DFT results

Q: What does r2SCAN meta-GGA give for Zn2VN3 in Cmc21?
A: The shear modulus is 67.1 GPa, the Young modulus is 178 GPa, the Poisson ratio (ν) is 0.33, the crystal density is 5.40 g/cc, the bulk modulus B is 170 GPa and the universal anisotropy index A^U is 0.07.

Task: estimate the HSE06+BSE result for hcp Ar in P63/mmc.
Answer: binding energy E_b of the lowest-energy direct exciton 2.437 eV, energy of the first bright exciton 7.762 eV and refractive index n at 589 nm with electron-hole interaction 1.384
Measurements on Ar (solid, Fm-3m) find an exciton binding energy of 2.1 eV (Frenkel exciton, gap minus lowest exciton energy) and a refractive index of 1.29 (at 488 nm, 60 K).

Task: estimate the r2SCAN+rVV10 result for P21 HfZrO4(001) [ferroelectric hafnia (100)] on Fddd RuAl2(101).
Answer: work of separation W_sep 1.63 J m-2, shortest distance across the interface 1.82 Å and interface dipole (ID) -0.44 eV

Task: estimate the r2SCAN meta-GGA result for Ni2Si in Pnma.
Answer: V/N 10.7 Å³/atom
Experimentally, it has a volume of 10.92 Å³/atom (diffraction).

Task: estimate the r2SCAN+rVV10 with HSE06 band edges result for monolayer SnSe2 contacted by Au(111) (remark: this method failed a lab check: a barrier's change between two contacts, against spectra).
Answer: n-type Schottky barrier 0.036 eV and p-type Schottky barrier 1.399 eV

Task: estimate the r2SCAN meta-GGA result for the (105) surface plane of LuAl4 in #74 (remark: on (105), next to Al and Lu).
Answer: ΔE‡_diss from N2(g) (r²SCAN) 0.60 eV, N2 dissociation barrier relative to the adsorbed molecule at the r2SCAN level 0.19 eV and E_FS(N2 dissociation, adjacent fragments, r²SCAN) -2.98 eV

Q: What does r2SCAN meta-GGA give for NaCuZrTe2S in C2/m?
A: The occupation n_3d per Cu atom is 9.7, the centre of gravity of the occupied Cu 3d states with respect to the Fermi energy is -3.18 eV, the occupation n_4d per Zr atom is 2.8, the occupation n_5s per Te atom is 1.8, the centre of gravity of the occupied Te 5s states with respect to the Fermi energy is -11.67 eV and the occupation n_5p per Te atom is 4.6.

Task: estimate the r2SCAN+rVV10 result for CeY2I6 in #12.
Answer: average volume of cerium atoms by Bader partitioning 25.9 Å^3, average volume of yttrium atoms by Bader partitioning 18.2 Å^3 and average volume of iodine atoms by Bader partitioning 45.9 Å^3

Q: What does r2SCAN meta-GGA give for HfTi3Ge4 in Pmmm (+3.38% shear strain between [100] and [010])?
A: The average nearest-neighbor distance ⟨d_NN⟩ is 2.632 Å, the minimum distance from Ti to its nearest neighbors is 2.598 Å and the d_max from Ti to its first coordination shell is 3.084 Å.

Task: estimate the GGA-PBEsol result for Pb3Sn3SeS5 in #8 (ε_biax = +0.75% in the (100) plane).
Answer: lowest Γ-point phonon frequency excluding acoustic modes (imaginary reported as negative) 43.76 cm^-1

Q: What does r2SCAN+rVV10 give for KSm2Sb3Se8 in #62?
A: The distance between the nearest antimony and selenium atoms is 2.61 Å, the distance between the nearest samarium and selenium atoms is 2.87 Å and the distance between the nearest potassium and selenium atoms is 3.31 Å.

Q: What does r2SCAN+U+rVV10 shifted to the HSE06 gap give for Tl5CrBr8 in #65?
A: The static refractive index n(0) is 2.02, the high-frequency relative permittivity is 4.07, the refractive index at 589 nm is 2.12, the birefringence Δn at long wavelengths is 0.047, the birefringence at 589 nm is 0.059 and the direct absorption edge (α = 1 μm⁻¹) is 2.65 eV.

Q: What does DFT-LDA give for SnHf3CGe3 in P3m1?
A: The calculated band gap is 0.00 eV.

Task: estimate the r2SCAN+rVV10 result for Pt3P4 in Pc.
Answer: V/N 15.6 Å³/atom

Q: What does r2SCAN+rVV10 give for C14H7NaO8 in #2?
A: The electron effective mass m* is 4.50 m0.

Q: What does HSE06 hybrid DFT give for Zn2InPN4 in #31?
A: The calculated E_g^dir is 2.85 eV, the bandgap calculated with spin–orbit coupling (SOC) is 2.85 eV, the crystal density is 6.00 g/cc and the decomposition energy (negative if stable) is -4 meV/atom.

Task: estimate the HSE06 hybrid DFT result for Nb3HfCN3 in #99.
Answer: electronic density of states near the Fermi level (within about 0.2 eV) 0.358 states/eV per atom

Task: estimate the r2SCAN meta-GGA result for BaIn7 in P4/mmm.
Answer: In–In nearest-neighbor distance 2.82 Å and distance between the nearest barium and indium atoms 3.83 Å

Q: What does r2SCAN meta-GGA give for Sr2Ir4SbAs3 in #115?
A: The real dielectric function ε_1(633 nm) is -3.5 and the imaginary part of the dielectric function at 633 nm is 14.

Task: estimate the HSE06 hybrid DFT result for Zn4SeS3 in #160.
Answer: calculated band gap 2.73 eV

Q: What does r2SCAN meta-GGA give for BaZn3Sn4O12 in #204 (evaluated at temperature T = 300 K)?
A: The force from third-order IFCs as % of that from second-order IFCs at classical thermal displacements is 15, the percentage contribution of four-phonon processes to the scattering of heat-carrying phonons is 8 and the tunnelling contribution as a percentage of thermal conductivity is 9.

Task: estimate the r2SCAN+U+rVV10 result for NaCaFe2Cl8 in P-1.
Answer: net magnetization 0.00 Bohr magnetons per atom

Q: What does HSE06 hybrid DFT give for Be8CoIrAl2 in #115 (under 6 GPa pressure)?
A: The calculated lowest direct bandgap is 0.923 eV and the median energy of optical transitions is 3.817 eV.

Task: estimate the r2SCAN meta-GGA result for SrGaO(BO3) in #55.
Answer: ΔE_hull 5 meV/atom, atomization energy per atom 5.86 eV atom⁻¹ and crystal density 3.74 g/cc

Q: What does r2SCAN+rVV10 with HSE06 band edges give for P6_3/mmc WS2(0001) on top of R-3m CdCN2(11-20)?
A: The valence band offset E_v(WS2) − E_v(CdCN2) is -0.35 eV and the conduction band offset E_c(WS2) − E_c(CdCN2) is -2.44 eV.

Task: estimate the r2SCAN meta-GGA result for Ca2PbO4 in Pbam (at 600 K).
Answer: phonon frequency below which 50% of the heat is carried 67 cm^-1 and phonon frequency below which 90% of the heat is carried 251 cm^-1

Q: What does r2SCAN+rVV10 give for the (0001) surface plane of TiRh3Zn2 in #164?
A: The E_surf is 2.55 J m-2.

Q: What does r2SCAN meta-GGA give for Mg8Cu2Al4Si7 in #6?
A: The V/N is 17.7 Å³/atom.

Task: estimate the HSE06 hybrid DFT result for Cu4ZnAl in #12 (ε_biax = +0.75% in the (100) plane).
Answer: V/N 12.8 Å³/atom

Q: What does PET-OMat-S (machine-learned potential) give for LaCuAl in #44?
A: The Hill-averaged shear modulus G_H is 17.26 GPa, the Hill-averaged Young's modulus is 45.97 GPa, the maximum phonon frequency at Γ (simulation cell) is 260.2 cm^-1, the ν_H is 0.332, the longitudinal sound speed in the polycrystalline material is 3.433 km/s and the speed of sound (shear waves, polycrystal) is 1.723 km/s.

Q: What does r2SCAN with HSE06 band edges give for carbon substituting for oxygen (C_O) in laurionite-type lead hydroxyiodide (chemical potential limit: equilibrium with host decomposition phases)?
A: The energy of formation for net charge +2 with the electron chemical potential at the VBM is 1.88 eV, the energy of formation for net charge +1 with the electron chemical potential at the VBM is 3.42 eV, the energy of formation for net charge 0 with the electron chemical potential at the VBM is 5.24 eV and the energy of formation for net charge -1 with the electron chemical potential at the VBM is 7.05 eV.

Q: What does r2SCAN+D3(BJ) give for arsenic substituting for selenium (As_Se) (next to 3 Pt) in HfPtS2Se2 in #156 (1 in every 8 substituted) (remark: doubtful: the moment doesn't fit the electron count, so bands are partly filled on this k-mesh)?
A: The total magnetization of the cell is 0.889 Bohr magnetons and the maximum spin magnetic moment on a single atom is 0.191 Bohr magnetons.